When CrSi2-type tantalum digermanide (TaGe2) is calculated with r2SCAN meta-GGA, the E_above_hull is 26 meV/atom, the cohesive energy (E_coh) is 5.44 eV atom⁻¹, the Fermi-level density of states is 0.39 per eV per atom, the band value of the electronic specific heat coefficient is 2.76 mJ/(mol K²), the ρ is 11.26 g/cm3 and the DFT+SOC formation energy is -0.196 eV atom⁻¹. Measurements on TaGe2 (P6222) find a density of 11.392 g/cm³ (CrSi2 type, X-ray density).
We ran r2SCAN meta-GGA on Ce3Al (Pm-3m) and found that its E_above_hull is 0.0 meV/atom, its cohesive energy (E_coh) is 4.11 eV atom⁻¹, its Fermi-level density of states is 1.62 per eV per atom, its band value of the electronic specific heat coefficient is 15.24 mJ/(mol K²) and its ρ is 6.97 g/cm3. Experimentally, Ce3Al (hexagonal, P63/mmc) has a density of 6.342 g/cm³ (X-ray density). Experimentally, Ce3Al (α, Ni3Sn type, P63/mmc) has a Sommerfeld coefficient of 255.2 mJ/(mol K²) (high-temperature value, above magnetic order, specific heat).
We ran PBEsol+DMFT on Hf2MnNi (Immm) and found that its coefficient of the T-linear term in the electronic heat capacity is 10.700 mJ/(mol K²).
We ran r2SCAN meta-GGA on the Sr-La-Pd compound SrLa2Pd2 (P4/mbm, #127) and found that its E_above_hull is 84 meV/atom, its cohesive energy (E_coh) is 4.16 eV atom⁻¹, its Fermi-level density of states is 0.80 per eV per atom, its band value of the electronic specific heat coefficient is 9.45 mJ/(mol K²) and its ρ is 6.77 g/cm3.
When the calcium magnesium oxide Ca2MgO3 (P-3m1, #164) is calculated with r2SCAN meta-GGA, the constant-volume heat capacity at 50 K is 7.8 J/(mol K), the constant-volume heat capacity at 100 K is 42.0 J/(mol K), the constant-volume heat capacity at 200 K is 98.4 J/(mol K), the constant-volume heat capacity at 298 K is 121.8 J/(mol K), the constant-volume heat capacity at 600 K is 141.6 J/(mol K) and the constant-volume heat capacity at 1000 K is 147.0 J/(mol K).
We ran r2SCAN meta-GGA on the vanadium iron phosphide VFeP (P21/m, #11) and found that its E_above_hull is 22 meV/atom, its cohesive energy (E_coh) is 4.93 eV atom⁻¹, its Fermi-level density of states is 0.31 per eV per atom, its band value of the electronic specific heat coefficient is 2.22 mJ/(mol K²) and its ρ is 6.65 g/cm3.
We ran r2SCAN+rVV10 on TlRbSiS3 (C2/m, #12) and found that its constant-volume heat capacity at 50 K is 61.8 J/(mol K), its constant-volume heat capacity at 100 K is 93.0 J/(mol K), its constant-volume heat capacity at 200 K is 121.8 J/(mol K), its constant-volume heat capacity at 298 K is 133.8 J/(mol K), its constant-volume heat capacity at 600 K is 145.2 J/(mol K) and its constant-volume heat capacity at 1000 K is 148.2 J/(mol K).
We ran r2SCAN+rVV10 on CsEuBr3 (Pnma) and found that its constant-volume heat capacity at 50 K is 85.0 J/(mol K), its constant-volume heat capacity at 100 K is 110.5 J/(mol K), its constant-volume heat capacity at 200 K is 121.0 J/(mol K), its constant-volume heat capacity at 298 K is 123.0 J/(mol K), its constant-volume heat capacity at 600 K is 124.5 J/(mol K) and its constant-volume heat capacity at 1000 K is 124.5 J/(mol K).
When RbCuF3 (I4/mcm) is calculated with r2SCAN meta-GGA, the constant-volume heat capacity at 50 K is 30.5 J/(mol K), the constant-volume heat capacity at 100 K is 67.0 J/(mol K), the constant-volume heat capacity at 200 K is 99.5 J/(mol K), the constant-volume heat capacity at 298 K is 111.5 J/(mol K), the constant-volume heat capacity at 600 K is 121.0 J/(mol K) and the constant-volume heat capacity at 1000 K is 123.5 J/(mol K).
We ran r2SCAN meta-GGA on Cu3Sn in which aluminum replaces 2 of 10 tin atoms and found that its volume change on formation from the elements is -8.33 %, its formation enthalpy ΔHf is -0.0382 eV/atom and its energy above the convex hull of competing phases is 0.023 eV/atom.
We ran r2SCAN meta-GGA on the magnesium nickel phosphide MgNi5P3 (Cmcm, #63) and found that its E_above_hull is 61 meV/atom, its cohesive energy (E_coh) is 4.43 eV atom⁻¹, its Fermi-level density of states is 0.41 per eV per atom, its band value of the electronic specific heat coefficient is 8.73 mJ/(mol K²) and its ρ is 5.98 g/cm3.
When copper iron sulfide (CuFeS2) (C2, #5) is calculated with PBEsol+DMFT, the coefficient of the T-linear term in the electronic heat capacity is 16.444 mJ/(mol K²).
When the magnesium ruthenium arsenide MgRu6As4 (P-6m2, #187) is calculated with r2SCAN meta-GGA, the E_above_hull is 63 meV/atom, the cohesive energy (E_coh) is 4.90 eV atom⁻¹, the Fermi-level density of states is 0.43 per eV per atom, the band value of the electronic specific heat coefficient is 11.2 mJ/(mol K²) and the ρ is 9.36 g/cm3.
We ran DFT (PBEsol) on titanium dioxide(B) (TiO2) (C2/m, #12) and found that its frequency of the lowest Γ-point optical mode (negative values denote imaginary frequencies) is 121.3 1/cm, its direction-averaged CLTE at 300 K is 3.352 10⁻⁶/K, its Grüneisen parameter at 300 K is 0.750, its Cp at 300 K is 55.80 J/(mol K) and its S_298.15 is 50.85 J/(mol K). Experimentally, TiO2 (P42/mnm) has a linear thermal expansion coefficient of 7.9 10⁻⁶/K (295 K, compiled room-temperature measurements). Experimentally, TiO2 (phase not stated) has a heat capacity of 56.7 J/(mol K) (polymorph not distinguished) and a standard entropy of 50.33 J/(mol K) (298 K). Experimentally, TiO2 (rutile, P42/mnm) has a Grüneisen parameter of 1.72 (298 K, thermal, from Hill average bulk modulus, ultrasonic pulse).
We ran r2SCAN meta-GGA on the Sc-Ni-Ag compound Sc6NiAg2 (Amm2, #38) and found that its E_above_hull is 68 meV/atom, its cohesive energy (E_coh) is 4.03 eV atom⁻¹, its Fermi-level density of states is 1.02 per eV per atom, its band value of the electronic specific heat coefficient is 21.69 mJ/(mol K²) and its ρ is 4.77 g/cm3.
When the barium calcium palladium oxide Ba2CaPd3O6 (Fmmm, #69) is calculated with r2SCAN meta-GGA, the phonon entropy Sph(50 K) is 37 J/(mol K), the phonon entropy Sph(100 K) is 101 J/(mol K), the phonon entropy Sph(200 K) is 215 J/(mol K), the phonon entropy Sph(298 K) is 307 J/(mol K), the phonon entropy Sph(600 K) is 496 J/(mol K) and the phonon entropy Sph(1000 K) is 643 J/(mol K).